Computed values

Formula & Space group & Case & Functional & Remark & Result & experiment \\
\hline
Sr2Ag2AsPO8 & Amm2 & - & WC & - & E$_{form}$ -1.95 eV/atom & - \\
Pb2AlSnS5 & Cmc21 & - & r²SCAN & - & NN Al–S separation 2.22 Å; NN Sn–S separation 2.60 Å; NN Pb–S separation 2.83 Å & - \\
cubic ZrRu (100)/cubic YZn (100) stack & - & - & r2SCAN+rVV10 & - & ideal work of separation 4.20 J/m2; shortest interatomic distance across the interface 2.47 Å; contact potential difference -0.22 eV & - \\
Sc3AsTe3 & P21/m & - & HSE & - & average DOS within approximately ±0.4 eV of the Fermi level 0.097 states/eV per atom & - \\
DyAgSe$_{2}$ & I4$_{1}$md & - & r²SCAN & - & EFG tensor eigenvalue V$_{zz}$ for Ag 3.82 ×10²¹ V/m²; asymmetry parameter of the electric field gradient at Ag 0.36 & - \\
Sm$_{2}$Co$_{5}$Ga$_{2}$ (11-26) surface & R-3m & - & r²SCAN & - & surface energy 1.58 J/m2 & - \\
Al2WSiON4 & P63mc & - & r2SCAN+rVV10 & - & largest principal value of the lattice thermal conductivity tensor at 300 K from r²SCAN with van der Waals interactions 191.6 W m⁻¹ K⁻¹ & - \\
Sr$_{2}$H$_{4}$SeS$_{3}$ & Cm & - & r2SCAN+D3(BJ) & - & directionally averaged hole effective mass (harmonic mean) 0.913 m_e; highest Gamma-point phonon wavenumber of the calculated cell 2684 cm^-1; ΔE$_{mix}$ vs. P-3m1 SrH$_{2}$S$_{2}$ and P-3m1 SrH$_{2}$Se$_{2}$ 1.274 meV per atom & - \\
C12H20N14Ni & P-1 & - & HSE & - & calculated smallest direct band-gap energy E$_{g}$,dir 3.31 eV & - \\
Ra$_{2}$SrRhO$_{6}$ & Fm-3m & - & r²SCAN & - & distance to the convex hull 0.0 meV per atom; cohesive energy 4.86 eV/atom; ρ$_{calc}$ 7.65 g cm⁻³; SOC-corrected formation energy -2.137 eV/atom & - \\
RbGaH$_{2}$AsO$_{4}$F$_{3}$ & C2/c & conduction electrons & HSE06+SOC & - & S at carrier concentration 1e+18 cm⁻³ and T = 900 K -555 μV/K; S at carrier concentration 1e+19 cm⁻³ and T = 900 K -358 μV/K; S at carrier concentration 1e+20 cm⁻³ and T = 900 K -173 μV/K & - \\
Y6In2N & Fm-3m & - & r²SCAN & the magnetic order is undecided & maximum local magnetic moment 0.03 μ_B; spontaneous magnetization 0.03 T; absolute spin polarisation at the Fermi level 15 % & - \\
Nb$_{2}$Se$_{3}$ & P2$_{1}$/m & - & r²SCAN & - & plasma energy 1.67 eV; r.m.s. Fermi speed 2.44 ×10⁵ m/s; bulk resistivity × electron mean free path 48.8 ×10⁻¹⁶ Ω m²; ω$_{p}$,min 1.19 eV; largest intraband plasma frequency 2.23 eV; figure of merit ρλ along the optimal transport axis 31.2 ×10⁻¹⁶ Ω m² & - \\
Sc$_{2}$Tc$_{3}$Si & P6$_{3}$/mmc & - & r²SCAN & - & phonon-limited resistivity at 300 K along the most conductive direction (r2SCAN) 24.66 μΩ·cm; r2SCAN electrical resistivity anisotropy ratio (max/min) 1.32; electrical resistivity due to phonon scattering at 77 K, calculated with Ziman's formula and the r2SCAN functional 3.30 μΩ·cm; phonon-limited temperature coefficient of resistivity α (r2SCAN, 300 K) 0.377 % per K; electron transport lifetime τ$_{tr}$ at 300 K (Drude model, r2SCAN) 11.6 fs; intraband plasma energy at the r2SCAN level 3.96 eV & - \\
K$_{2}$Ni$_{12}$As$_{7}$ & P-6 & - & r²SCAN & - & real permittivity ε′ at 633 nm -6.2; imaginary permittivity ε″ at 633 nm 18 & - \\
skutterudite iridium triantimonide & - & under biaxial strain of -1.6% in the (111) plane & r²SCAN & - & volume 24.8 Å3/atom & unstrained IrSb3 (Im-3): volume 24.73 Å³/atom (diffraction) \\
NaSn$_{2}$SbBr$_{8}$ & P2/m & - & r2SCAN+rVV10 & - & average Na Bader charge 0.88 e; average Sn Bader charge 1.21 e; average Sb Bader charge 1.43 e; average Br Bader charge -0.59 e & - \\
wurtzite aluminum antimonide & P6$_{3}$mc & antimony interstitial, growth conditions giving the lowest defect formation energy & r2SCAN+rVV10 with HSE06 band edges & - & ΔE$_{f}$(q = +1) with the Fermi energy at the VBM 2.60 eV; ΔE$_{f}$(q = 0) with the Fermi energy at the VBM 2.94 eV; ΔE$_{f}$(q = -1) with the Fermi energy at the VBM 3.79 eV; ΔE$_{f}$(q = -2) with the Fermi energy at the VBM 5.82 eV; ΔE$_{f}$(q = -3) with the Fermi energy at the VBM 7.70 eV & - \\
NiBBi & C2/c & - & r2SCAN+rVV10 & - & ρ$_{calc}$ 9.62 g cm⁻³; energy above the lowest-energy combination of other phases 89 meV per atom; cohesive energy 4.67 eV/atom; electronic DOS g(E$_{F}$) 0.38 per eV per atom & - \\
CaRh$_{2}$O$_{6}$ & P-31m & - & r²SCAN & - & m* of holes parallel to the (001) plane 1.8 m_e; hole eff. mass (c direction) 4.0 m_e & - \\
tetragonal tungsten bronze Ba$_{3}$Ta$_{5}$O$_{15}$ & - & O 1s core level, reference: IrO2, in space group 136 & r²SCAN & - & core-electron binding energy (CEBE) measured from the Fermi level 531.00 eV; core-electron binding energy shift (ΔCEBE) 1.00 eV; initial-state BE shift 0.07 eV; final-state contribution to the CLS 0.93 eV & - \\
Mg3Y3PtAuAl & P-6 & - & MACE-MPA-0 (machine-learned potential) & - & Hill shear modulus 25.75 GPa; aggregate Young's modulus Y (VRH) 68.20 GPa; C11 97.73 GPa; C12 35.23 GPa; C13 60.80 GPa; C33 72.67 GPa & - \\
Mg$_{2}$ZnP$_{2}$ & P3m1 & - & r²SCAN & - & average Mg Bader charge 1.66 e; average Zn Bader charge 0.54 e; average P Bader charge -1.93 e & - \\
Cs$_{2}$NiO$_{3}$ & Cmcm & - & r2SCAN+U & - & maximum local magnetic moment 1.86 μ_B; spontaneous magnetization 0.00 T; energy advantage of parallel spin alignment over the best alternative arrangement -246 meV per magnetic atom & - \\
Y$_{5}$ZnIn$_{4}$ & P4/mmm & - & r²SCAN & - & DOS(E$_{F}$) 0.41 per eV per atom & - \\
RaGa$_{2}$As$_{2}$O$_{7}$ & R32 & - & r²SCAN & - & average Bader volume per Ra atom 30.1 Å3; average Bader volume per Ga atom 9.1 Å3; average Bader volume per As atom 21.2 Å3; average Bader volume per O atom 17.2 Å3 & - \\
Na$_{2}$CuSnCl$_{6}$ & R3 & - & PET-MAD-S 1.6 (machine-learned potential) & - & Hill shear modulus 11.42 GPa; aggregate Young's modulus Y (VRH) 30.85 GPa; C11 49.73 GPa; C12 25.01 GPa; C13 27.16 GPa; C33 52.47 GPa & - \\
Fe5As & C2/m & - & r²SCAN & - & Fe 3d orbital occupancy per atom 6.8; E$_{F}$-referenced center of mass of the occupied Fe 3d partial DOS -2.72 eV; As 4s orbital occupancy per atom 1.7; E$_{F}$-referenced center of mass of the occupied As 4s partial DOS -12.34 eV; As 4p orbital occupancy per atom 3.9; E$_{F}$-referenced center of mass of the occupied As 4p partial DOS -5.25 eV & - \\
NaY(PO$_{4}$)F & C2/m & vacancy on the sodium sublattice & DD-RSH-CAM & further charges may be stable & (0/−) defect level above the top of the valence band 2.41 eV; (0/−) defect level below the bottom of the conduction band 7.57 eV & - \\
L-Mg$_{2}$NF (001)/cuprite Cu$_{2}$O (110) stack & - & - & r2SCAN+rVV10 & - & shortest interatomic distance across the interface 1.86 Å & - \\
GaSiO$_{3}$ & P2$_{1}$ & - & GGA-PBEsol & - & ρ$_{calc}$ 3.23 g cm⁻³; energy above the lowest-energy combination of other phases 83 meV per atom & - \\
ordered Hg$_{0.5}$Cd$_{0.5}$Te & P-4m2 & neutral vacancy on the tellurium sublattice, Te-rich chemical potentials & r2SCAN+rVV10 & - & defect formation energy 1.80 eV & - \\